Calculated properties

Compound, Symmetry, System, Method, Remark, Result, expt.
RbNa2SbO4, No. 121, +3% biaxial strain in the (001) plane, DFT (r2SCAN), -, "lowest zone-center optical phonon frequency (negative if imaginary) 96.94 1/cm; average high-frequency dielectric constant 2.691; n_avg (long-wavelength limit, mean over directions) 1.641; Δn (ne − no) 0.015", -
Cs2SeI4, I4/mmm, on the lattice of Cs2TeI4, PET-MAD-S 1.6 (machine-learned potential), -, lowest zone-center optical phonon frequency (negative if imaginary) 16.18 1/cm, -
SrPdO3, No. 12, +1% biaxial strain in the (010) plane, DFT (r2SCAN), -, "lowest zone-center optical phonon frequency (negative if imaginary) 60.36 1/cm; average high-frequency dielectric constant 5.489; n_avg (long-wavelength limit, mean over directions) 2.343", -
GaAl4As3Sb2, No. 160, -, DFT (r2SCAN), -, lowest zone-center optical phonon frequency (negative if imaginary) 40.96 1/cm, -
S, No. 67, -, rVV10, doubtful: it relaxed to a cell whose proportions differ from the given one's by over 8%, lowest zone-center optical phonon frequency (negative if imaginary) 77.84 1/cm, -
HfTi2S6, No. 162, -, PET-MAD-S 1.6+D3(BJ) (machine-learned potential), -, lowest zone-center optical phonon frequency (negative if imaginary) 79.81 1/cm, -
Mo2AlC, R-3m, -, hybrid DFT (HSE06), -, lowest zone-center optical phonon frequency (negative if imaginary) 134.2 1/cm, -
ZrWSi, No. 62, -, DFT-PBEsol, -, lowest zone-center optical phonon frequency (negative if imaginary) 113.4 1/cm, -
alpha-cristobalite GeO2, -, +2% biaxial strain in the (110) plane, r2SCAN+D3(BJ)-ATM, -, "lowest zone-center optical phonon frequency (negative if imaginary) 72.78 1/cm; average high-frequency dielectric constant 2.783; n_avg (long-wavelength limit, mean over directions) 1.668", "unstrained GeO2 (P42/mnm): electronic permittivity 4.4 (along c); unstrained GeO2 (quartz, P3121): refractive index 1.735"
CaZnSi2N4, No. 82, -, DFT-PBEsol, -, "lowest zone-center optical phonon frequency (negative if imaginary) 171.7 1/cm; average high-frequency dielectric constant 5.385; lattice thermal conductivity at room temperature, averaged over x, y and z 8.478 W m-1 K-1; lattice thermal conductivity perpendicular to the c axis at room temperature 8.880 W m-1 K-1; lattice thermal conductivity κL along c at room temperature 7.674 W m-1 K-1; isotopically pure lattice thermal conductivity κ_pure at room temperature, averaged over x, y and z 8.597 W m-1 K-1", -
O1-NiO2, P-3m1, -, r2SCAN+D3(BJ), -, "lowest zone-center optical phonon frequency (negative if imaginary) 531.2 1/cm; lattice thermal conductivity at room temperature, averaged over x, y and z 253.9 W m-1 K-1; lattice thermal conductivity perpendicular to the c axis at room temperature 378.7 W m-1 K-1; lattice thermal conductivity κL along c at room temperature 4.216 W m-1 K-1; isotopically pure lattice thermal conductivity κ_pure at room temperature, averaged over x, y and z 307.3 W m-1 K-1", -
Zn2SbBr, No. 122, -, PET-MAD-S 1.6 (machine-learned potential), -, lowest zone-center optical phonon frequency (negative if imaginary) 32.95 1/cm, -
ZnPbF6, No. 148, -, DFT-PBEsol, -, "lowest zone-center optical phonon frequency (negative if imaginary) 108.0 1/cm; average high-frequency dielectric constant 2.961; n_avg (long-wavelength limit, mean over directions) 1.721", -
RbK2NaBr4, No. 10, +1.5% biaxial strain in the (001) plane, DFT (r2SCAN), -, "lowest zone-center optical phonon frequency (negative if imaginary) 38.54 1/cm; average high-frequency dielectric constant 2.480; n_avg (long-wavelength limit, mean over directions) 1.575", -
HfTi2GeO8, Pmmm, -, DFT-PBEsol, -, lowest zone-center optical phonon frequency (negative if imaginary) -190.1 1/cm, -
MoRu2Si, No. 123, -, DFT-PBEsol, -, lowest zone-center optical phonon frequency (negative if imaginary) 141.4 1/cm, -
WCo2Cu, I4/mmm, on the lattice of WRh2Cu, DFT (r2SCAN), -, lowest zone-center optical phonon frequency (negative if imaginary) 123.4 1/cm, -
Ru2Ga3, No. 139, "+1.5% uniaxial strain along [100], other dimensions held", DFT-PBEsol, -, lowest zone-center optical phonon frequency (negative if imaginary) 105.9 1/cm, -
CsKNa2S2, No. 99, -, DFT-PBEsol, -, "lowest zone-center optical phonon frequency (negative if imaginary) 70.37 1/cm; average high-frequency dielectric constant 3.821; n_avg (long-wavelength limit, mean over directions) 1.955; Δn (ne − no) 0.007", -
Ga6AsP2Sb3, C2/m, on the lattice of In6AsP2Sb3, DFT-PBEsol, -, lowest zone-center optical phonon frequency (negative if imaginary) -55.77 1/cm, -
Sc4AlN5, No. 71, -, DFT-PBEsol, -, lowest zone-center optical phonon frequency (negative if imaginary) 100.1 1/cm, -
Mo2CrMn3, No. 166, +1% biaxial strain in the (0001) plane, DFT-PBEsol, -, lowest zone-center optical phonon frequency (negative if imaginary) 133.4 1/cm, -
InS, No. 166, -, rev-vdW-DF2, -, "lowest zone-center optical phonon frequency (negative if imaginary) 43.98 1/cm; lattice thermal conductivity at room temperature, averaged over x, y and z 9.151 W m-1 K-1; lattice thermal conductivity perpendicular to the c axis at room temperature 12.75 W m-1 K-1; lattice thermal conductivity κL along c at room temperature 1.947 W m-1 K-1; isotopically pure lattice thermal conductivity κ_pure at room temperature, averaged over x, y and z 9.215 W m-1 K-1", -
Tl2GeClBr3, No. 71, -, BEEF-vdW, -, lowest zone-center optical phonon frequency (negative if imaginary) -132.6 1/cm, -